Simulation summary

| Compound | Symmetry | System | experiment | Method | Calculated lowest direct band-gap energy E_dir [eV] |
|---|---|---|---|---|---|
| C8H7BrO2 | P-1 | at a pressure of 2 GPa | - | DSH | 4.513 |
| BeHg2Zn2Se5 | R3m | - | - | hybrid DFT (HSE06) | 0.866 |
| BaCa3Te4 | Pm-3m | keeping the BaSr3Te4 lattice | - | DFT (PBEsol) | 1.558 |
| Sn3Cd2S5 | R3m | - | - | rev-vdW-DF2 | 0.771 |
| Ag2MoTe4 | I-42m | - | - | hybrid DFT (HSE06) | 0.912 |
| Mg2Zn3CdS2Se4 | P1 | -1.5% isotropic strain within the (100) plane | - | EV93 | 2.509 |
| LT-TiPtGe | - | under +2.4% shear between [001] and [110] | - | MS2 | 1.902 |
| ScAl3N4 | R3m | -2.25% isotropic strain within the (11-20) plane | - | AM05 | 3.133 |
| Sr4Zr3PbO12 | Im-3m | - | - | DFT (PBEsol) | 2.769 |
| CdI2-type hafnium(IV) selenide | - | -2.4% isotropic strain within the (0001) plane | unstrained HfSe2 (1T, P-3m1): smallest direct gap = 2.02 eV (reflectivity) | HSE06+D3(BJ) | 2.059 |
| cubic perovskite caesium tantalate | - | - | - | revTPSS | 1.873 |
| barium dioxide | Cmcm | - | - | MGGAC | 3.527 |